r2SCAN+D3(BJ) run on Hf₃Te₂ in I4/mmm, tetragonal, +2.25% uniaxial strain along [100] finished: volume = 24.8 Å³ per atom
PBEsol+U run on lanthanum iron oxide (LaFeO₃) in R3̄c, rhombohedral, spins parallel (remark: doubtful) finished: volume = 12.1 Å³ per atom [measured: LaFeO3 (Pnma): volume = 12.10 Å³/atom (50 K, diffraction)]
GFN1-xTB (tight binding) run on B₅AlP₅As in P3m1, trigonal, -3% uniaxial strain along [11-20] finished: volume = 13.3 Å³ per atom
PBEsol run on Cd₃HgSb₄As₄ in R3m, rhombohedral finished: volume = 24.4 Å³ per atom
r2SCAN run on K₃Ba₂PuO₆ in C2/m, monoclinic finished: volume = 19.1 Å³ per atom
r2SCAN run on BaCaMg₂Au₄ in R3̄m, rhombohedral finished: volume = 24.6 Å³ per atom
r2SCAN run on ScGa in Cmmm, orthorhombic finished: volume = 18.6 Å³ per atom [measured: ScGa (Cmcm): volume = 19.98 Å³/atom (diffraction)]
r2SCAN run on MnFe₂B₄ in Immm, orthorhombic finished: volume = 7.9 Å³ per atom
r2SCAN run on Ca₂NiIr₃ in R3̄m, rhombohedral finished: volume = 17.1 Å³ per atom
r2SCAN run on O'-form phosphoric anhydride finished: volume = 11.7 Å³ per atom [measured: volume = 11.50 Å³/atom (233 K, diffraction)]
r2SCAN+D3(BJ) run on CuAsSeTe in R3̄m, rhombohedral finished: volume = 22.6 Å³ per atom
r2SCAN run on GdCdTiSbO7 in Imma finished: volume = 12.2 Å³ per atom